Simulation summary

## Mg2P3Rh5 (space group Cmc2_1, #36)
r²SCAN results
plasma energy: 2.46 eV
rms Fermi velocity ⟨v_F²⟩^(1/2): 3.36 ×10⁵ m/s
electrical resistivity times electron MFP: 28.3 ×10⁻¹⁶ Ω m²
lowest Drude plasma frequency: 1.24 eV
maximum plasma frequency: 3.26 eV
product of bulk resistivity and mean free path (ρ0λ) along the optimal axis: 16.1 ×10⁻¹⁶ Ω m²

## Cl2O6Pb2PdSe2 (space group P2_1/c, #14)
r²SCAN results
calculated minimum direct energy gap: 2.06 eV
calculated fundamental gap including spin–orbit effects: 1.80 eV
measured: band gap 1.96 eV (powder, diffuse reflectance absorption edge)

## La2NPd (space group Cmcm, #63)
r²SCAN results
elastic modulus c44: 43.1 GPa
elastic modulus c55: 40.0 GPa
elastic modulus c66: 30.5 GPa

## Na2NbTaTe4 (space group P-6m2, #187)
HSE06 results
calculated energy band gap: 0.75 eV

## CClLa2N3 (space group Cmmm, #65), mobile electrons
HSE06+SOC results
absolute Seebeck coefficient S(T = 600 K) at doping level N = 1e+18 cm⁻³: -587 μV K⁻¹
absolute Seebeck coefficient S(T = 600 K) at doping level N = 1e+19 cm⁻³: -390 μV K⁻¹
absolute Seebeck coefficient S(T = 600 K) at doping level N = 1e+20 cm⁻³: -210 μV K⁻¹
absolute Seebeck coefficient S(T = 600 K) at doping level N = 1e+21 cm⁻³: -86 μV K⁻¹

## ordered CdTe0.5Se0.5 (space group P-4m2, #115), Eu atom occupying a Cd lattice site, growth conditions giving the lowest defect formation energy
r²SCAN+rVV10 with HSE06 band edges results
formation energy (EF = Eg/2): 1.28 eV

## BaBrHO(010) slab (space group Pnma, #62), d_slab = 10.8 Å
PBEsol+D3 results
surface EA: 1.54 eV

## ordered SnTe0.2Se0.8 (space group C2/m, #12)
HSE06+SOC results
intrinsic S(300 K) along the σ_max axis: -81 μV K⁻¹
intrinsic S(600 K) along the σ_max axis: -26 μV K⁻¹
intrinsic S(900 K) along the σ_max axis: 1 μV K⁻¹
undoped Seebeck coefficient along the second-best conducting direction at room temperature: -77 μV K⁻¹
undoped Seebeck coefficient along the second-best conducting direction at 600 K: -28 μV K⁻¹
undoped Seebeck coefficient along the second-best conducting direction at 900 K: 11 μV K⁻¹

## BaO6Rh2 (space group P-31m, #162)
r²SCAN results
incompressibility: 94 GPa

## In5RhY3 (space group P-62m, #189)
r²SCAN results
Drude plasma frequency: 3.1 eV
root-mean-square Fermi velocity: 0.54 ×10⁶ m/s
logarithmic moment ωln of the Eliashberg function: 13 meV
ħω̄_2: 14 meV
Eliashberg function moment 2∫ω α²F(ω) dω: 42 meV²
energy below which phonons contribute 50% of the EPC constant λ: 13 meV

## CsO4OsTl (space group I-4, #82)
HSE06 results
calculated energy band gap: 2.57 eV

## AlGaTe3 (space group Cc, #9)
HSE06 results
BTE-calculated κ_latt in the direction of easiest heat flow at room temperature (DFT-HSE06): 4.70 W m⁻¹ K⁻¹

## Ge3MoV12 (space group Pmmm, #47)
r²SCAN results
shortest V–V distance: 2.32 Å
nearest-neighbour bond length d(V–Ge): 2.64 Å
nearest-neighbour bond length d(V–Mo): 2.64 Å

## NbNiP8 (space group P-31c)
r²SCAN results
electric field gradient Vzz at Nb: 1.89 ×10²¹ V/m²
Nb quadrupolar asymmetry parameter ηQ: 0.00
modulus of the niobium nuclear quadrupole coupling e²Qq/h: 14.6 MHz
frequency of the uppermost Nb NQR line: 2.43 MHz
electric field gradient Vzz at Ni: 0.24 ×10²¹ V/m²
Ni quadrupolar asymmetry parameter ηQ: 0.00

## Cu6OF11 (space group P1)
r²SCAN results
incompressibility: 95 GPa

## AgBaLaTe3 (space group Pnma, #62)
r²SCAN+rVV10 results
cell volume per atom: 34.2 Å³ per atom

## BiMn2Se4 (space group Cmcm, #63)
HSE06 results
calculated energy band gap: 0.00 eV

## ScPd2In3 (space group Pmc21)
r²SCAN results
energy width ΔE of the hyperbolic window: 0.04 eV
interband ε2 averaged over 800–2500 nm: 50

## Al4CaPd2Y (space group Amm2, #38)
r²SCAN results
remark: metallic, and in good metals electrons carry most of the heat
B/G: 1.81
speed of sound (longitudinal): 5.30 km/s
shear wave velocity: 2.99 km/s
mean sound velocity vm: 3.32 km/s
Debye temperature: 368 K
glass limit of κ_lat: 0.87 W m⁻¹ K⁻¹

## PtSn4 on a ZnO(0001) substrate
r²SCAN with HSE06 band edges results
remark: this method failed its lab check
Schottky barrier height for electrons: -0.26 eV
Schottky barrier height for holes: 2.76 eV

## Mg2O3Zn (space group P-3m1, #164)
DD-r²SCANH results
calculated energy band gap: 6.56 eV

## amorphous Si0.62B0.31Al0.07O0.525N0.857
r²SCAN+rVV10 results
remark: a learned potential made the glass
average Al Born effective charge Z*: 2.81 e
average B Born effective charge Z*: 2.03 e
average N Born effective charge Z*: -2.16 e
average O Born effective charge Z*: -1.86 e
average Si Born effective charge Z*: 3.21 e

## KGeTaS5 (space group P-1)
r²SCAN results
calculated smallest same-k valence-to-conduction gap with SOC: 1.21 eV

## quartz (silica) (space group P3_221, #154), O interstitial paired with a S atom occupying an O lattice site
HSE06 results
remark: S_O–O_i(+2) has rearranged away from the named sites; the host may rearrange around S_O–O_i(+2)
(2+/+) charge transition level above the VBM: 0.89 eV
(2+/+) charge transition level below the CBM: 6.89 eV

## Pm-3n Nb3Te(100) deposited on I4/mcm Ba3TiS5(001)
r²SCAN+rVV10 results
minimum atom–atom distance between film and substrate: 2.51 Å
interfacial dipole energy: 0.431 eV

## Ag2BaGeS2Se2 (space group C2, #5)
r²SCAN+rVV10 shifted to the HSE06 gap results
refractive index along the b axis at 589 nm: 2.61
index of refraction at 15° to the a-axis for a wavelength of 589 nm: 2.78
refractive index n for 589 nm light polarised at 28° to the c axis: 2.83

## Hf6ScZr (space group Amm2, #38)
r²SCAN results
calculated fundamental gap including spin–orbit effects: 0.00 eV

## Ba3O9Ru2Sr (space group C2/c, #15)
r²SCAN results
average Bader volume per Ba atom: 24.0 Å3
average Bader volume per Sr atom: 15.2 Å3
average Bader volume per Ru atom: 9.8 Å3
average Bader volume per O atom: 14.1 Å3

## Cl6Cu2Ga (space group C2/m, #12)
r²SCAN+U+rVV10 results
electric field gradient Vzz at Ga: 2.91 ×10²¹ V/m²
Ga quadrupolar asymmetry parameter ηQ: 0.14
modulus of the gallium nuclear quadrupole coupling e²Qq/h: 12.0 MHz
frequency of the uppermost Ga NQR line: 6.03 MHz

## C8H6O5Pb (space group P2_1/c, #14)
r²SCAN+rVV10 results
E above hull: 134 meV per atom
cohesive energy per atom: 5.26 eV atom⁻¹
theoretical density: 3.18 g/cm³
E_form (SOC): -0.590 eV atom⁻¹

## AgTe2Zn (space group I-42d, #122)
r²SCAN+rVV10 results
incompressibility: 50 GPa

## AsGeNSr2 (space group P2_1/m, #11)
r²SCAN+SOC results
valence-band spin splitting Δv: 0.00 meV
spin-splitting parameter α of the valence band: 0.00 eV Å
spin splitting of the conduction band: 0.00 meV
conduction-band spin-splitting coefficient α: 0.00 eV Å